DFT results

[revTPSS] AuGa2 (Fm-3m): density of states N(E) averaged over approximately E_F ± 0.2 eV = 0.296 states/eV per atom, mean magnitude of the group velocity on the Fermi surface = 11.57 10⁵ m/s
[DFT-PBEsol] tetragonal AgSn3 (I4/mmm): density of states N(E) averaged over approximately E_F ± 0.2 eV = 0.457 states/eV per atom, mean magnitude of the group velocity on the Fermi surface = 10.22 10⁵ m/s, orientationally averaged unscreened plasma frequency = 7.908 eV, in-plane Drude plasma frequency = 7.953 eV, free-carrier plasma energy in the c direction = 7.817 eV, bulk resistivity × MFP, directional mean = 9.427 10⁻¹⁶ Ω m²
[DFT-PBEsol] cubic scandium mononitride: density of states N(E) averaged over approximately E_F ± 0.2 eV = 0.030 states/eV per atom, G_H = 166.3 GPa, VRH-averaged elastic modulus E = 396.3 GPa, C11 = 429.4 GPa, C12 = 106.3 GPa, C44 = 169.6 GPa
[DFT-PBEsol] RbLi2PbSe4 (I4mm) (remark: doubtful): density of states N(E) averaged over approximately E_F ± 0.2 eV = 0.220 states/eV per atom
[DFT-PBEsol] L12 Pt3In (Pm-3m): density of states N(E) averaged over approximately E_F ± 0.2 eV = 0.742 states/eV per atom, mean magnitude of the group velocity on the Fermi surface = 3.960 10⁵ m/s, G_H = 76.36 GPa, VRH-averaged elastic modulus E = 206.2 GPa, C11 = 300.2 GPa, C12 = 194.1 GPa
[PW91] orthorhombic TaW4Mo3 (Cmmm): density of states N(E) averaged over approximately E_F ± 0.2 eV = 0.474 states/eV per atom
[DFT-PBEsol] tetragonal GaAl2N2As (I-4m2): density of states N(E) averaged over approximately E_F ± 0.2 eV = 0.153 states/eV per atom, G_H = 56.34 GPa, VRH-averaged elastic modulus E = 148.1 GPa, C11 = 197.1 GPa, C12 = 89.63 GPa, C13 = 111.2 GPa
[DFT-r2SCAN] NaTl-type NaIn: density of states N(E) averaged over approximately E_F ± 0.2 eV = 0.156 states/eV per atom, mean magnitude of the group velocity on the Fermi surface = 7.111 10⁵ m/s
[DFT-r2SCAN] WC-type hafnium monosulfide: density of states N(E) averaged over approximately E_F ± 0.2 eV = 0.062 states/eV per atom
[DFT-PBEsol] face-centered cubic zirconium: density of states N(E) averaged over approximately E_F ± 0.2 eV = 1.426 states/eV per atom, mean magnitude of the group velocity on the Fermi surface = 5.071 10⁵ m/s, G_H = 33.41 GPa, VRH-averaged elastic modulus E = 89.82 GPa, E − E_hcp = 31.72 meV per atom, Poisson's ratio ν_H in the Hill approximation = 0.344; vs experimental value: Zr (P63/mmc): Poisson's ratio 0.34 (polycrystal, 295 K); Zr (hcp, P63/mmc): shear modulus 35 GPa, Young's modulus 98 GPa
[DFT-PBEsol] tetragonal TaMo2 (I4/mmm): density of states N(E) averaged over approximately E_F ± 0.2 eV = 0.429 states/eV per atom, mean magnitude of the group velocity on the Fermi surface = 7.965 10⁵ m/s, orientationally averaged unscreened plasma frequency = 7.143 eV, in-plane Drude plasma frequency = 7.365 eV, free-carrier plasma energy in the c direction = 6.676 eV, bulk resistivity × MFP, directional mean = 8.757 10⁻¹⁶ Ω m²
[DFT (LDA)] MnP-type PdSi (Pnma): density of states N(E) averaged over approximately E_F ± 0.2 eV = 0.229 states/eV per atom
[DFT (LDA)] CsCl-type PdCu, (110) biaxial strain, ε = +1.5% (remark: doubtful): density of states N(E) averaged over approximately E_F ± 0.2 eV = 0.682 states/eV per atom
[revPBE] Ti2TaWN2 (P4mm): density of states N(E) averaged over approximately E_F ± 0.2 eV = 0.864 states/eV per atom
[DFT (LDA)] NiSnS3 (R3m), +2.25% shear strain between [1-100] and [11-20]: density of states N(E) averaged over approximately E_F ± 0.2 eV = 0.464 states/eV per atom, elastic strain energy = 1.626 meV per atom, shear stress component = 1.343 GPa
[DFT-PBEsol] Nb3W3Al2 (R32): density of states N(E) averaged over approximately E_F ± 0.2 eV = 0.926 states/eV per atom, G_H = 99.08 GPa, VRH-averaged elastic modulus E = 257.6 GPa, C11 = 341.6 GPa, C12 = 137.9 GPa, C13 = 164.4 GPa